DFT results

Within SCAN, AlB2-type CrB2 is found to have a cell volume per atom of 8 Å3/atom. Experimentally, CrB2 (P6/mmm) has a volume of 7.82 Å³/atom (diffraction).
Within r2SCAN meta-GGA, ScZrAl4 (No. 216) is found to have a (1/ρ)(dρ/dT) at 300 K of 0.39 % per K, a resistivity ρ at T = 77 K of 1.7 uOhm cm, a 8 nm wire resistivity at 300 K along the best of three axes of 50 uOhm cm, a current-weighted carrier mean free path ℓ (300 K) of 16 nm, a Drude lifetime τD at T = 300 K of 37 fs and an electronic thermal conductivity from the Wiedemann–Franz law at 300 K of 44 W m-1 K-1.
C10H8Cl2N2S2Sn (No. 15) was studied in r2SCAN+rVV10, where its E above hull equals 253 meV per atom, its cohesive energy of the solid equals 4.85 eV atom⁻¹, its density ρ equals 2.11 g/cm³ and its E_form (SOC) equals -0.147 eV atom⁻¹.
Within r2SCAN meta-GGA, Pd8Al2Ge (No. 71) is found to have a mean Bader atomic volume of palladium of 17.3 Å^3, a mean Bader atomic volume of aluminum of 6.1 Å^3 and a mean Bader atomic volume of germanium of 13.1 Å^3.